First-principles data

Formula  Space group  Case  Theory  Resistivity at 300 K [μΩ cm]  experimental value
AlB2-type zirconium boride  -  -  r2SCAN meta-GGA  5  resistivity = 9.2 μΩ cm (AlB2 type, 293 K)
In$_2$Au  Fm$\bar{3}$m, #225  -  r2SCAN meta-GGA  8  resistivity = 6.3 μΩ cm (273 K)
RuZr$_2$B  P6$_3$/mmc, #194  -  DFT (PBEsol)  62  -
Al$_2$MoV$_3$N$_2$  P3m1, #156  -  DFT (PBEsol)  44  -
rock-salt scandium monosulphide  -  -  r2SCAN meta-GGA  34  resistivity = 20 μΩ cm (300 K)
Zr$_2$PTe$_2$  P$\bar{3}$m1, #164  -  DFT (PBEsol)  50  -
HfZr$_2$C  P6$_3$/mmc, #194  fixed Zr$_2$RuC cell  DFT (PBEsol)  17  -
D022 titanium trialuminide  -  +2% axial strain along [110] at fixed cross-section  DFT (PBEsol)  11  TiAl3 (I4/mmm): resistivity = 20 μΩ cm (film, approximate value)
MoZrN$_2$  P$\bar{6}$m2, #187  -  DFT (PBEsol)  80  -
orthorhombic ruthenium diboride  -  -  DFT (PBEsol)  30  resistivity = 22.5 μΩ cm (orthorhombic layered, puckered boron honeycomb, 315 K, electrical transport)
RuMgAs  P4/nmm, #129  -  r2SCAN meta-GGA  76  -
PdTeSe  P3m1, #156  -  r2SCAN meta-GGA  26  -
Hg$_2$LiNa  Cmcm, #63  -  DFT (PBEsol)  22  -
Al$_2$BeTh$_2$Si  Imm2, #44  -  r2SCAN meta-GGA  22  -
Al$_2$YSi$_2$  P$\bar{3}$m1, #164  -  r2SCAN meta-GGA  15  -
NbTiCN  P3m1, #156  -  DFT (PBEsol)  71  -